Dion–Jacobson layered perovskite rubidium calcium tantalate, holes in the valence band
functional: HSE06 + spin-orbit coupling
highest power factor normalised by the relaxation time at 300 K: 21 ×10¹⁰ W/(m K² s)
highest power factor normalised by the relaxation time at 600 K: 31 ×10¹⁰ W/(m K² s)
highest power factor normalised by the relaxation time at 900 K: 37 ×10¹⁰ W/(m K² s)

HgBe2Te3 in Cmc21
functional: r2SCAN+rVV10
elastic shear modulus: 29 GPa
Young's modulus: 74 GPa

C9H12INO3 in P21, monoclinic
functional: r2SCAN+rVV10
electron effective mass along b: 2.8 m₀
electron mass parallel to the a-axis: 12 m₀

monoclinic lanthanum tantalate
functional: r2SCAN
remark: without LO-TO splitting
highest optical phonon frequency at Γ: 866 cm⁻¹
expt.: highest zone-centre phonon 832 cm⁻¹ (polycrystal, 97.5% dense, infrared reflectivity fit)

manganese(II) sulfite in P21/c, monoclinic
functional: r2SCAN+U
Néel point: 14 K
mean-field estimate of the ordering temperature: 26 K
θCW: -44 K
total magnon bandwidth W_mag: 3.5 meV
highest magnon speed: 1.3 km/s
lowest magnon propagation speed: 0.48 km/s

SrGeRuO5 in C2/c, at 300 K
functional: r2SCAN
median mean free path Λ of thermal energy carriers: 25 nm
median heat-carrier speed: 2.9 km/s
median relaxation time of heat-carrying phonons: 6.8 ps

Rb4 Sc3 Se8 U1 in R-3m, rhombohedral
functional: r2SCAN+rVV10
mean atomic volume: 28.3 Å³ per atom

Br8 Cd2 Cs1 Sc1 in C2/m, monoclinic
functional: r2SCAN+rVV10
electron effective mass along b: 0.79 m₀
electron mass parallel to the a-axis: 1.2 m₀
electron effective mass perpendicular to the ab plane: 19 m₀

Cs2CrRhS4 in C2/c
functional: r2SCAN+rVV10
average net Bader charge per Cs atom: 0.81 e
average net Bader charge per Cr atom: 1.24 e
average net Bader charge per Rh atom: 0.27 e
average net Bader charge per S atom: -0.79 e

In13 P11 S3 in Cc, monoclinic
functional: HSE06, with r2SCAN's spin-orbit correction
theoretical band-gap energy (Eg) in the PV cell: 1.52 eV

Ir1 Mg1 Sn4 in I4/mcm, tetragonal
functional: r2SCAN
average imaginary part of the interband relative permittivity (800–2500 nm): 37

Bi1 Ga1 Zr6 in Pm-3, cubic
functional: r2SCAN
on-site magnetic moment m_Zr: 0.15 μB